LaFBr2 in P63/mmc, -1.5% uniaxial strain along [11-20] | rVV10 (remark: without LO-TO splitting) | highest-frequency Γ mode without LO–TO splitting 315 cm⁻¹
BaNiS2 in P4/nmm | DFT-r2SCAN (remark: has imaginary modes; without LO-TO splitting) | highest-frequency Γ mode without LO–TO splitting 312 cm⁻¹
In5CuS8 in F-43m | DFT-r2SCAN (remark: without LO-TO splitting) | highest-frequency Γ mode without LO–TO splitting 361 cm⁻¹ [observed: In5CuS8 (thiospinel, F-43m): highest zone-centre phonon 360 cm⁻¹ (film, 300 K, Raman)]
Sr2ZnIn3 in Cm | DFT-PBEsol (remark: without LO-TO splitting) | highest-frequency Γ mode without LO–TO splitting 155 cm⁻¹
PtSrBaI in P2_1/m | DFT-HSE06 (remark: without LO-TO splitting) | highest-frequency Γ mode without LO–TO splitting 132 cm⁻¹
SrAsH in P2_1/m, +1.6% biaxial strain in the (010) plane | DFT-PBEsol (remark: without LO-TO splitting) | highest-frequency Γ mode without LO–TO splitting 1874 cm⁻¹
wolframite indium tantalate, +1% uniaxial strain along [010], other dimensions held | DFT-r2SCAN (remark: without LO-TO splitting) | highest-frequency Γ mode without LO–TO splitting 811 cm⁻¹ [observed: unstrained InTaO4 (P2/c): highest zone-centre phonon 829 cm⁻¹ (powder, Raman scattering)]
GaFe3 in Immm, -1% uniaxial strain along [010] | DFT-r2SCAN (remark: without LO-TO splitting) | highest-frequency Γ mode without LO–TO splitting 294 cm⁻¹